Computed values

Formula & Space group & Theory & Result & experimental value \\
\hline
TaNbMoRh & P4mm & r2SCAN & modulus of rigidity (G) 81.1 GPa; Young's modulus of elasticity 218 GPa; Poisson's ratio (μ) 0.35; crystal density 12 g cm⁻³; modulus of hydrostatic compression 237 GPa; elastic anisotropy (universal index) 0.11 & - \\
MoTe$_{2}$ & P6$_{3}$mc, #186 & r2SCAN+rVV10 & modulus of rigidity (G) 21.2 GPa; Young's modulus of elasticity 53.5 GPa; Poisson's ratio (μ) 0.26; crystal density 7.45 g cm⁻³; modulus of hydrostatic compression 29.9 GPa; elastic anisotropy (universal index) 4.7 & MoTe2 (P63/mmc): bulk modulus = 39.4 GPa (by x-ray diffraction under pressure, on a powder); MoTe2 (hexagonal, P63/mmc): density = 7.7 g/cm³ (298 K) \\
Hf$_{6}$NiTe$_{2}$ & P$\bar{6}$2m, #189 & r2SCAN & modulus of rigidity (G) 70 GPa; Young's modulus of elasticity 178 GPa & - \\
Li$_{2}$MnSiO$_{4}$ & Pmn2$_{1}$, #31 & r2SCAN & modulus of rigidity (G) 47 GPa; Young's modulus of elasticity 120 GPa & - \\
Gd3GaO & Pm-3m & r2SCAN & modulus of rigidity (G) 48.6 GPa; Young's modulus of elasticity 122 GPa; Poisson's ratio (μ) 0.26; crystal density 8.61 g cm⁻³; modulus of hydrostatic compression 85.6 GPa; elastic anisotropy (universal index) 0.13 & - \\
Ca3Ni8ScO16 & Pm & r2SCAN & modulus of rigidity (G) 73 GPa; Young's modulus of elasticity 195 GPa & - \\
BaIrInSn & R3m, #160 & r2SCAN & modulus of rigidity (G) 26.1 GPa; Young's modulus of elasticity 68.6 GPa; Poisson's ratio (μ) 0.32; crystal density 8.24 g cm⁻³; modulus of hydrostatic compression 57.9 GPa; elastic anisotropy (universal index) 0.36 & - \\
TiNiIrZn & I$\bar{4}$m2, #119 & r2SCAN & modulus of rigidity (G) 79.7 GPa; Young's modulus of elasticity 212 GPa; Poisson's ratio (μ) 0.33; crystal density 11.4 g cm⁻³; modulus of hydrostatic compression 209 GPa; elastic anisotropy (universal index) 1.5 & - \\
NbRhP & Pnma & r2SCAN & modulus of rigidity (G) 90 GPa; Young's modulus of elasticity 241 GPa & - \\
La$_{3}$Ge$_{3}$Si & Imm2, #44 & r2SCAN & modulus of rigidity (G) 44.9 GPa; Young's modulus of elasticity 112 GPa; Poisson's ratio (μ) 0.24; crystal density 6.24 g cm⁻³; modulus of hydrostatic compression 72.6 GPa; elastic anisotropy (universal index) 0.67 & - \\
Dy$_{4}$Ni$_{13}$C$_{4}$ & Cmmm, #65 & r2SCAN & modulus of rigidity (G) 70.1 GPa; Young's modulus of elasticity 185 GPa; Poisson's ratio (μ) 0.32; crystal density 9.17 g cm⁻³; modulus of hydrostatic compression 174 GPa; elastic anisotropy (universal index) 0.20 & - \\
MgZr3Tc2 & P4/mmm & r2SCAN & modulus of rigidity (G) 50 GPa; Young's modulus of elasticity 128 GPa & - \\
ScTiSb & P4/nmm, #129 & r2SCAN & modulus of rigidity (G) 48 GPa; Young's modulus of elasticity 123 GPa & - \\
YHfZr$_{4}$GeNbO$_{16}$ & P$\bar{4}$2m, #111 & r2SCAN & modulus of rigidity (G) 38 GPa; Young's modulus of elasticity 107 GPa & - \\
LaNiIrO$_{6}$ & P1, #1 & r2SCAN & modulus of rigidity (G) 41 GPa; Young's modulus of elasticity 113 GPa & - \\
LaNiPdSn2 & P4/nmm & r2SCAN & modulus of rigidity (G) 32.0 GPa; Young's modulus of elasticity 86.8 GPa; Poisson's ratio (μ) 0.36; crystal density 8.43 g cm⁻³; modulus of hydrostatic compression 101 GPa & - \\
Y$_{3}$Ru$_{4}$Al$_{12}$ & P6$_{3}$/mmc, #194 & r2SCAN & modulus of rigidity (G) 81.0 GPa; Young's modulus of elasticity 201 GPa; Poisson's ratio (μ) 0.24; crystal density 5.21 g cm⁻³; modulus of hydrostatic compression 131 GPa; elastic anisotropy (universal index) 0.07 & - \\
Hf2CrPt9 & P4/mmm & r2SCAN & modulus of rigidity (G) 103 GPa; Young's modulus of elasticity 270 GPa; Poisson's ratio (μ) 0.31; crystal density 19.1 g cm⁻³; modulus of hydrostatic compression 242 GPa; elastic anisotropy (universal index) 0.34 & - \\
BaMoFeP2 & I-4m2 & r2SCAN & modulus of rigidity (G) 41.8 GPa; Young's modulus of elasticity 108 GPa; Poisson's ratio (μ) 0.29; crystal density 5.81 g cm⁻³; modulus of hydrostatic compression 84.0 GPa; elastic anisotropy (universal index) 0.60 & - \\
TiNiRhIn & I$\bar{4}$m2, #119 & r2SCAN & modulus of rigidity (G) 57.7 GPa; Young's modulus of elasticity 156 GPa; Poisson's ratio (μ) 0.35; crystal density 9.10 g cm⁻³; modulus of hydrostatic compression 177 GPa; elastic anisotropy (universal index) 1.9 & - \\
Y$_{5}$Sn$_{2}$Sb$_{2}$ & Cmce, #64 & r2SCAN+rVV10 & modulus of rigidity (G) 34.4 GPa; Young's modulus of elasticity 88.0 GPa; Poisson's ratio (μ) 0.28; crystal density 6.07 g cm⁻³; modulus of hydrostatic compression 65.6 GPa; elastic anisotropy (universal index) 0.97 & - \\
CsCuO$_{2}$ & Cmcm, #63 & r2SCAN+U & modulus of rigidity (G) 13 GPa; Young's modulus of elasticity 34 GPa & - \\
Ti$_{2}$CN & R$\bar{3}$m, #166 & r2SCAN & modulus of rigidity (G) 208 GPa; Young's modulus of elasticity 501 GPa & Ti2CN (alloy, Fm-3m): Young's modulus = 430 GPa (sound velocity) \\
ZrCuPS & P3m1, #156 & r2SCAN & modulus of rigidity (G) 57 GPa; Young's modulus of elasticity 146 GPa & - \\
Ti$_{4}$Mn$_{4}$Al & P3m1, #156 & r2SCAN & modulus of rigidity (G) 64 GPa; Young's modulus of elasticity 151 GPa & - \\
hexagonal Y(OH)$_{3}$ & - & r2SCAN & modulus of rigidity (G) 35.0 GPa; Young's modulus of elasticity 92.0 GPa; Poisson's ratio (μ) 0.31; crystal density 3.85 g cm⁻³; modulus of hydrostatic compression 79.4 GPa; elastic anisotropy (universal index) 0.23 & density = 3.81 g/cm³ (hexagonal) \\
Sc$_{2}$Pd$_{3}$PtGa$_{2}$ & P3m1, #156 & r2SCAN & modulus of rigidity (G) 36.8 GPa; Young's modulus of elasticity 101 GPa & - \\
CuZnRhF6 & P42nm & r2SCAN & modulus of rigidity (G) 25.5 GPa; Young's modulus of elasticity 71.1 GPa; Poisson's ratio (μ) 0.39; crystal density 5.31 g cm⁻³; modulus of hydrostatic compression 108 GPa; elastic anisotropy (universal index) 2.4 & - \\
Fe(IO3)3 & P63 & r2SCAN & modulus of rigidity (G) 18.1 GPa; Young's modulus of elasticity 46.2 GPa; Poisson's ratio (μ) 0.27; crystal density 4.93 g cm⁻³; modulus of hydrostatic compression 30.8 GPa; elastic anisotropy (universal index) 1.4 & bulk modulus = 55 GPa (synchrotron powder X-ray diffraction); Fe(IO3)3 (phase not stated): density = 4.8 g/cm³ (293 K) \\
SrRh$_{2}$Ga & R$\bar{3}$m, #166 & r2SCAN & modulus of rigidity (G) 42.6 GPa; Young's modulus of elasticity 113 GPa; Poisson's ratio (μ) 0.33; crystal density 8.21 g cm⁻³; modulus of hydrostatic compression 111 GPa; elastic anisotropy (universal index) 0.50 & - \\
NiP$_{4}$ & P2$_{1}$/c, #14 & r2SCAN & modulus of rigidity (G) 60.5 GPa; Young's modulus of elasticity 151 GPa; Poisson's ratio (μ) 0.25; crystal density 4.02 g cm⁻³; modulus of hydrostatic compression 97.7 GPa; elastic anisotropy (universal index) 0.36 & - \\
CuMnVO$_{4}$ & Cmcm, #63 & r2SCAN & modulus of rigidity (G) 42 GPa; Young's modulus of elasticity 114 GPa & - \\